Crystal; Symmetry; System; experimental value; Functional; Remark; Result
Cu₂GeO₃; Cc; rhodium replacing germanium; -; the study of a defect (r²SCAN, along one configuration coordinate); -; "FWHM of the defect emission band at room temperature 0.31 eV; defect Huang-Rhys factor S 8.1"
Sr₆PdZn; P-31c; -; -; r2SCAN; -; "electric field gradient Vzz at Sr -4.87 ×10²¹ V/m²; EFG asymmetry parameter η at the Sr site 0.39; Sr NQCC (absolute value) 35.9 MHz; highest Sr NQR frequency 5.91 MHz; electric field gradient Vzz at Pd 0.30 ×10²¹ V/m²; EFG asymmetry parameter η at the Pd site 0.00"
ZnCo(PO₄)(OH); P-1; -; -; HSE06; -; theoretical lowest direct bandgap 4.43 eV
double perovskite Sr₂CaMoO₆; -; -; optical gap = 2.7 eV (at room temperature, from the onset of optical absorption); r²SCAN+SOC; -; bandgap (r2SCAN, SOC included) 2.77 eV
ordered RbYbSb₀.₅As₀.₅; P4mm; -; -; r²SCAN+rVV10 shifted to the HSE06 gap; -; "static refractive index n(0) 2.54; ion-clamped dielectric constant 6.47; refractive index n (λ = 589 nm) 3.02; long-wavelength birefringence 0.103; birefringence at a wavelength of 589 nm 0.297; energy at which direct absorption first reaches 1 per micrometre 1.68 eV"
Sc4V2Sn3C3; C2/c; -; -; r2SCAN; -; V magnetic moment 0.45 μ_B
CdZn3S3Se; Amm2; -; -; PBEsol; -; average volume per atom 21.3 Å³/atom
Ag₈GeS₆; Pna2₁; with r2SCAN cell and atomic positions; band gap = 1.4 eV (single crystal); G0W0@HSE06; -; theoretical lowest direct bandgap 1.77 eV
Ba₂Pt(OH)₂S₂; C2/m; -; -; r2SCAN; -; K0 43 GPa
CaLa₂YIr; P4/mmm; -; -; r2SCAN; -; "unscreened plasma frequency 2.95 eV; root mean square (RMS) electron velocity on the Fermi surface 3.03 ×10⁵ m/s; figure of merit ρ0λ 19.1 ×10⁻¹⁶ Ω m²; lowest plasma frequency ωp 2.84 eV; maximum Drude plasma frequency 3.01 eV; ρ0λ along the best axis 18.6 ×10⁻¹⁶ Ω m²"
InAs0.8125P0.1875/InAs0.9375P0.0625 on InP0.8125Sb0.1875(001); -; -; -; HSE06+SOC; -; "band offset CBM(InAs₀.₉₃₇₅P₀.₀₆₂₅) − CBM(InAs₀.₈₁₂₅P₀.₁₈₇₅) -0.058 eV; band offset VBM(InAs₀.₈₁₂₅P₀.₁₈₇₅) − VBM(InAs₀.₉₃₇₅P₀.₀₆₂₅) -0.064 eV; theoretical bandgap of InAs₀.₈₁₂₅P₀.₁₈₇₅ 0.493 eV; theoretical bandgap of InAs₀.₉₃₇₅P₀.₀₆₂₅ 0.370 eV"
GdPtSbO₆; P312; -; -; r2SCAN; -; "Sb NQCC (absolute value) 81.1 MHz; highest Sb NQR frequency 24.3 MHz; electric field gradient Vzz at O -11.7 ×10²¹ V/m²; EFG asymmetry parameter η at the O site 0.65; O NQCC (absolute value) 7.24 MHz; highest O NQR frequency 2.03 MHz"
CsBiCuBr₅; C2/c; -; -; r²SCAN+rVV10; -; average volume per atom 35.2 Å³/atom
tetragonal Sn(101) on a hexagonal La(0001) substrate, fit 2; -; -; -; r²SCAN+rVV10; -; "work of separation 2.06 J m-2; shortest distance across the interface 3.18 Å; contact potential difference Φ(Sn) − Φ(La) 1.08 eV"
Na2Pb3Cl8; C2/m; -; -; r²SCAN+rVV10; -; average volume per atom 29.3 Å³/atom
CrC; Fm-3m; -3% biaxial strain in the (001) plane; -; r2SCAN; "doubtful; without LO-TO splitting"; top zone-centre optical mode 569 cm⁻¹